First-principles data

crystal	space group	system	functional	mean atomic volume [Å^3/atom]	expt.
Y6Bi2SbSe3	C2/m, #12	-	r2SCAN+rVV10	27.0	-
NbTiGe2	P2/m, #10	-	DFT-r2SCAN	16.4	-
NbTa2Ge2Si4	C222	-	DFT-r2SCAN	15.0	-
C26H26S2	P-1, #2	under 1 GPa pressure	HSE06+D3(BJ)	8.5	C26H26S2 (P-1) at ambient pressure: volume 9.44 Å³/atom (120 K, diffraction)
ordered Hg0.4Cd0.6Te	R3m, #160	(11-20)-plane biaxial strain: -1%	DFT-HSE06	34.9	-
Pb	I4/mmm, #139	-	DFT-PBEsol	30.0	Pb (Fm-3m): volume 30.33 Å³/atom (diffraction)
Rb2K3S3	I4/m, #87	-	r2SCAN+rVV10	29.1	-
ordered Sc2Te0.75Se0.25	Amm2, #38	-	PET-OMat-S (machine-learned potential)	22.1	-
In2AlN3	I-4m2, #119	(001)-plane biaxial strain: -0.75%	PET-OMat-S (machine-learned potential)	14.0	-
Ca2RuGe2	C2/m, #12	-	DFT-r2SCAN	21.6	-
ZrTiPt2Si2	P-4m2	-0.8% biaxial strain in the (100) plane	DFT-r2SCAN	17.8	-
Na4SrHg3F12	Im-3, #204	-	DFT-r2SCAN	14.1	-
Rb2AgRhF6	Fm-3m, #225	-	rev-vdW-DF2	16.6	-
CsYCdCl6	P312, #149	-	optB86b-vdW	33.6	-
HfZnNi	I4mm, #107	-	DFT-r2SCAN	15.0	-
BaCd2O3	P-3m1, #164	-	DFT-r2SCAN	15.4	-